r2SCAN predicts that EuSiN2 in P21/c has a shear modulus of 38 GPa and a Young's modulus of 101 GPa.

PBEsol predicts that LuFeCuGe2 in I-4m2 has a shear modulus of 55 GPa and a Young's modulus of 143 GPa.

r2SCAN gives Zr2As2SeS in Imm2 a shear modulus of 67.8 GPa, a Young's modulus of 167 GPa, a Poisson ratio of 0.23, a density of 6.13 g/cm³, a hydrostatic bulk modulus of 101 GPa and a universal anisotropy index of 0.39.

r2SCAN gives Ca2BN2H in Pnma a shear modulus of 27 GPa and a Young's modulus of 71 GPa.

r2SCAN gives Pd4PtCu5 in P4/mmm a shear modulus of 48.3 GPa, a Young's modulus of 133 GPa, a Poisson ratio of 0.38, a density of 11.8 g/cm³, a hydrostatic bulk modulus of 182 GPa and a universal anisotropy index of 5.8.

r2SCAN+rVV10 gives Ba2GeAsN in P21/m a shear modulus of 23.0 GPa, a Young's modulus of 59.0 GPa, a Poisson ratio of 0.29, a density of 5.48 g/cm³, a hydrostatic bulk modulus of 44.8 GPa and a universal anisotropy index of 0.69.

r2SCAN+U gives YCrTiO6 in Cc a shear modulus of 68.6 GPa, a Young's modulus of 179 GPa, a Poisson ratio of 0.30, a density of 4.49 g/cm³, a hydrostatic bulk modulus of 149 GPa and a universal anisotropy index of 0.88.

r2SCAN predicts that SrPd2Zn5 in Immm has a shear modulus of 20.8 GPa, a Young's modulus of 56.3 GPa, a Poisson ratio of 0.35, a density of 7.09 g/cm³ and a hydrostatic bulk modulus of 63.4 GPa.

r2SCAN gives Ti5WZn2 in I4/mmm a shear modulus of 42.1 GPa, a Young's modulus of 114 GPa, a Poisson ratio of 0.35, a density of 7.16 g/cm³, a hydrostatic bulk modulus of 129 GPa and a universal anisotropy index of 0.91.

r2SCAN predicts that BaCu(CO3)F2 in P63/m has a shear modulus of 35.9 GPa, a Young's modulus of 92.4 GPa, a Poisson ratio of 0.29, a density of 5.01 g/cm³, a hydrostatic bulk modulus of 70.9 GPa and a universal anisotropy index of 0.14.

r2SCAN predicts that calcium metavanadate (CaV2O6) in C2/m has a shear modulus of 43.4 GPa, a Young's modulus of 106 GPa, a Poisson ratio of 0.22, a density of 3.57 g/cm³, a hydrostatic bulk modulus of 47.3 GPa and a universal anisotropy index of 2.5. Experiment gives CaV2O6 (C2/m) a bulk modulus of 49.1 GPa (powder, high-pressure synchrotron X-ray diffraction).

r2SCAN predicts that Mg2Pd2In3 in C2/m has a shear modulus of 30.7 GPa, a Young's modulus of 81.3 GPa, a Poisson ratio of 0.32, a density of 7.08 g/cm³, a hydrostatic bulk modulus of 76.2 GPa and a universal anisotropy index of 0.70.

r2SCAN predicts that LaMg3 in Fm-3m has a shear modulus of 29.0 GPa, a Young's modulus of 69.6 GPa, a Poisson ratio of 0.20, a density of 3.33 g/cm³, a hydrostatic bulk modulus of 38.5 GPa and a universal anisotropy index of 0.65.

r2SCAN gives Ni12Sn3Si in P4/mmm a shear modulus of 92.5 GPa, a Young's modulus of 240 GPa, a Poisson ratio of 0.30, a density of 9.41 g/cm³, a hydrostatic bulk modulus of 197 GPa and a universal anisotropy index of 0.32.

r2SCAN gives Ge2TcSi21O48 in P1 a shear modulus of 37 GPa and a Young's modulus of 85 GPa.

r2SCAN gives thallium(III) phosphate (TlPO4) in Cmcm a shear modulus of 36.5 GPa, a Young's modulus of 94.1 GPa, a Poisson ratio of 0.29, a density of 6.31 g/cm³, a hydrostatic bulk modulus of 69.6 GPa and a universal anisotropy index of 0.49.

r2SCAN predicts that MnCoAl in I4mm has a shear modulus of 82 GPa and a Young's modulus of 209 GPa.

r2SCAN predicts that Ti4O4N in I4/m has a shear modulus of 122 GPa and a Young's modulus of 309 GPa.

r2SCAN+rVV10 predicts that C14H12Cl2N2O in P-1 has a shear modulus of 4.6 GPa, a Young's modulus of 12.4 GPa, a Poisson ratio of 0.34, a density of 1.52 g/cm³, a hydrostatic bulk modulus of 12.2 GPa and a universal anisotropy index of 3.3.

r2SCAN gives Mo6Fe7 in R-3m a shear modulus of 91 GPa.

r2SCAN gives cubic perovskite BaMoO3 a shear modulus of 95.8 GPa and a Young's modulus of 245 GPa. In the lab, it shows a shear modulus of 94 GPa (cubic perovskite).

r2SCAN+U predicts that Sr4MgV3O13 in P-1 has a shear modulus of 31 GPa and a Young's modulus of 79 GPa.

r2SCAN+rVV10 gives Sr2AgGe in Amm2 a shear modulus of 19 GPa and a Young's modulus of 50 GPa.

r2SCAN gives Ti4Mn3Pt in Pmmm a shear modulus of 78 GPa.